First-principles data

crystal, symmetry, case, functional, calculated electronic band gap [eV], experimental value
Fe2Ni3, C2/m, -, r2SCAN, 0.00, -
Mg6Ir2Au, P-3m1, -, r2SCAN, 0.00, -
Y2ScAlO6, P2_1/c, -, HSE06, 6.30, -
Bi31TcAs16S32, Pm, -, HSE06, 0.66, -
(NH3)2·H2O, P2_1/c, -, HSE06, 6.29, -
Rh2Se, Cmcm, -, HSE06, 0.00, -
Sr8RhGa2, C2/m, -, r2SCAN, 0.00, -
Sc3Pd2Hg, P4/mmm, using the Sc3Cu2Hg cell parameters, vdW-DF-cx, 0.00, -
Si3As2S3, Fm-3m, -, r2SCAN+rVV10, 2.13, -
PtAg2Au4, C2/m, -, HSE06, 0.00, -
Mn3Si, Pm-3n, at 8 GPa, HISS, 0.00, "Mn3Si (Fm-3m) at ambient pressure: band gap = 0 eV (a metal, no gap)"
W2MoS5Se, Cm, -, SCAN+rVV10, 1.13, -